## TiSnGeO6 (P-31c), holes
HSE06 + spin-orbit coupling results
Seebeck coefficient at 300 K and a carrier concentration of 1e+18 cm⁻³: 682 uV/K
Seebeck coefficient at 300 K and a carrier concentration of 1e+19 cm⁻³: 484 uV/K
Seebeck coefficient at 300 K and a carrier concentration of 1e+20 cm⁻³: 285 uV/K

## 4H-GaSe, Sb_Se center, site 2b at 1/3 2/3 0.61, in the growth that favours it most
r²SCAN+rVV10 with HSE06 band edges results
formation energy at the VBM for charge state 0: 1.51 eV
formation energy at the VBM for charge state -1: 1.64 eV

## ZrTaSb (I4/mmm)
r2SCAN meta-GGA results
DOS at EF: 0.45 per eV per atom

## Sr₂TeF₂ (I4/mmm), V_F center
r²SCAN with HSE06 band edges results
no. of unpaired e⁻ (charge +1): 0.00
no. of unpaired e⁻ (charge 0): 1
no. of unpaired e⁻ (charge -1): 0.00

## Nb₂CrMn₅B₂ (P4/mbm)
r2SCAN meta-GGA results
plasma frequency: 2.95 eV
rms band velocity at the Fermi level: 2.58 ×10⁵ m/s
ρ0λ product: 16.5 ×10⁻¹⁶ Ω m²
minimum unscreened plasma frequency: 1.72 eV
largest principal value of ωp: 4.50 eV
electrical resistivity times electron mean free path (ρ·λ) for transport along the best axis: 8.13 ×10⁻¹⁶ Ω m²

## NaPuVBr₆ (P3̄1c)
r²SCAN+U results
E above hull: 17 meV/atom
density ρ: 4.69 g cm⁻³

## BaZnMnF₆ (P312)
r²SCAN+U shifted to the HSE06 gap results
energy at which direct absorption first reaches 1 per micrometre: 6.74 eV
theoretical absorption threshold measured from the band-gap energy: 1.99 eV
energy at which direct absorption first reaches 10 per micrometre: 8.63 eV
linear absorption coefficient (direct transitions, 589 nm): 0.00 per μm
ideal solar cell efficiency for a 0.5 μm thick absorber with direct absorption only: 0.0 %

## LiBi₃O₄I₂ (Amm2)
r2SCAN meta-GGA results
Vzz(Li): 0.28 ×10²¹ V/m²
asymmetry parameter η of the Li EFG tensor: 0.02
abs(CQ) for Li: 0.269 MHz
highest nuclear quadrupole resonance frequency of lithium: 0.134 MHz
Vzz(O): -5.67 ×10²¹ V/m²
asymmetry parameter η of the O EFG tensor: 0.26

## CaCu₄Zn₄(100) surface (I4/m), 8.2 Å film
DFT (PBEsol) results
remark: doubtful: the cells may differ in a second way, such as a distortion that only some of them made, so their differences needn't come from the stated change
E_vac − EF: 3.8 eV

## MgRu₂Sb (Fm3̄m)
r2SCAN meta-GGA results
R(450 nm): 49 %
R(550 nm): 46 %
R(633 nm): 42 %
R(650 nm): 41 %

## zircon (ZrSiO₄), La_Zr-N_O complex
r2SCAN meta-GGA results
remark: La_Zr–N_O(+3) may not be converged; the host may rearrange around La_Zr–N_O(+3); the host may rearrange around N_O(+4)
association energy (positive if bound) for La_Zr⁻ + N_O⁴⁺ → (La_Zr-N_O)³⁺: 1.28 eV

## LaPtGa₂Al (Imm2)
r2SCAN meta-GGA results
La 5d projected DOS at the Fermi level (states/eV per La atom): 0.75
La 4f projected DOS at the Fermi level (states/eV per La atom): 0.10
Pt 5d projected DOS at the Fermi level (states/eV per Pt atom): 0.21
Ga 4s projected DOS at the Fermi level (states/eV per Ga atom): 0.034
Ga 4p projected DOS at the Fermi level (states/eV per Ga atom): 0.30
Al 3p projected DOS at the Fermi level (states/eV per Al atom): 0.37

## YZr₃ (Pmm2)
MACE-MPA-0 (machine-learned potential) results
remark: without LO-TO splitting
top zone-centre optical mode: 127 cm⁻¹

## LaInO₃ (P6₃/mmc)
MACE-MPA-0+D3(BJ) (machine-learned potential) results
volume per atom: 16 Å³ per atom
experiment: LaInO3 (Pnma): volume 13.97 Å³/atom (295 K, diffraction)

## CoGe₂ (Cmce), at 600 K
r2SCAN meta-GGA results
remark: metallic, and in good metals electrons carry most of the heat; by r2SCAN, their part is 40 W/(m K) at 300 K; the lattice part leaves out scattering by electrons, so may be too high
lattice heat conductivity: 3.1 W/(m K)
lattice thermal conductivity without isotope scattering: 3.2 W/(m K)
lattice thermal conductivity κL for 100 nm grains: 2.6 W/(m K)
lattice contribution to the thermal diffusivity: 1.1 mm²/s
CV: 2.88 MJ/(m³ K)
mode-heat-capacity-weighted average anharmonic linewidth as a percentage of frequency: 3.4

## P-1 In4Sn3O12(001) on R-3 Y6WO12(10-11)
r²SCAN+rVV10 results
interfacial work of separation: 3.40 J m-2
shortest nearest-neighbour distance across the interface: 2.05 Å
interface dipole potential step ΔV: 2.53 eV

## VCrRh (P4/nmm)
r2SCAN meta-GGA results
Vzz(V): 0.86 ×10²¹ V/m²
asymmetry parameter η of the V EFG tensor: 0.00
abs(CQ) for V: 1.08 MHz
highest nuclear quadrupole resonance frequency of vanadium: 0.231 MHz
Vzz(Cr): 0.83 ×10²¹ V/m²
asymmetry parameter η of the Cr EFG tensor: 0.00

## Sc₂SiS (R3̄m)
r2SCAN meta-GGA results
average vibrational frequency of the scandium atoms: 202 cm⁻¹
average vibrational frequency of the silicon atoms: 289 cm⁻¹
average vibrational frequency of the sulfur atoms: 243 cm⁻¹

## NaInO2 (R-3m)
revPBE results
theoretical direct band gap: 1.96 eV
experiment: band gap 3.9 eV (powder)

## KBa₂AsO (P4/mmm)
r²SCAN+rVV10 results
minimum potassium–oxygen bond distance d_min: 2.53 Å
minimum barium–oxygen bond distance d_min: 2.64 Å
minimum barium–arsenic bond distance d_min: 3.66 Å

## wurtzite GaN (P63mc), Fe on Ga's site next to Zn on Ga's site
r2SCAN meta-GGA results
E(0/-) - E_VBM: 0.61 eV

## AlSbO₃ (R3m)
PET-OMat-S (machine-learned potential) results
volume per atom: 12 Å³ per atom

## VMn₂Zn (P4/mmm)
r2SCAN meta-GGA results
unscreened Drude ħω_p: 4.49 eV
minimum unscreened plasma energy over polarizations: 3.51 eV
energy of the lowest-lying plasmon: 15.13 eV
solar absorptance of an opaque sample: 46 %
visible light transmittance of a 10 nm film: 22 %
hyperbolic window width: 0.00 eV

## BaAgAsS₃ (C2/m)
HSE06 hybrid DFT results
high-frequency dielectric constant ε∞: 5.99
refractive index: 2.45
birefringence Δn: 0.184
reflectance in the transparent region below the gap: 0.176
clamped-ion polarisability: 22.3 Å³ per formula unit

## Sr₂MnZrS₅ (Cmc2₁)
r2SCAN meta-GGA results
Bader volume averaged over Sr sites: 18.7 Å3
Bader volume averaged over Mn sites: 13.1 Å3
Bader volume averaged over Zr sites: 12.7 Å3
Bader volume averaged over S sites: 29.4 Å3

## K₂CdO₂ (Pbcn), Ca_K center, 1 in 16
HSE06 hybrid DFT results
theoretical max. energy gap near EF: 2.389 eV
theoretical occupied-unoccupied gap: 0.000 eV

## NbNiGe (Pnma)
r2SCAN meta-GGA results
axial thermal expansivity (1/a)(da/dT) at 300 K: 7.6 10⁻⁶/K
thermal expansion coefficient along the b axis at 300 K: 11.2 10⁻⁶/K
lattice thermal expansion coefficient (1/c)(dc/dT) at 300 K: 7.2 10⁻⁶/K

## Mg₃MoN₄ (Pmn2₁), at 300 K
r2SCAN meta-GGA results
median mean free path (MFP) of heat-conducting phonons: 150 nm
median speed of heat-carrying phonons: 4.0 km/s
median lifetime of heat-carrying phonons: 33 ps

## C (Fd-3m), Ir on C's site
r²SCAN with HSE06 band edges results
zero-phonon line for hole capture in charge state 0: 3.29 eV
relaxation energy for hole capture in charge state 0: 0.27 eV
avg. phonon energy (h⁺ capture at q = 0): 99 meV
Huang–Rhys factor (lower bound) for hole capture in the 0 charge state: 2.7
ΔEb (classical, nonradiative hole capture, q = 0): 8.38 eV
PL peak position for radiative hole capture by the 0 charge state: 3.02 eV

## PrPdZn (P-62m), (10-10) surface, ending in Pr over Pd
r2SCAN meta-GGA results
half the trace of the surface stress tensor (tensile positive): 0.7 N/m

## Ca₃Ti₂O₇ (Cmcm)
r2SCAN meta-GGA results
hole effective mass along the b axis: 3.3 m₀
mh* (∥ c): 5.9 m₀
hole eff. mass (a direction): 16 m₀

## C8H8N4O2S (Cc)
r²SCAN+rVV10 results
electron mass parallel to the c-axis: 3.2 m₀
me* along b: 9.2 m₀
effective mass of electrons normal to the (100) plane: 27 m₀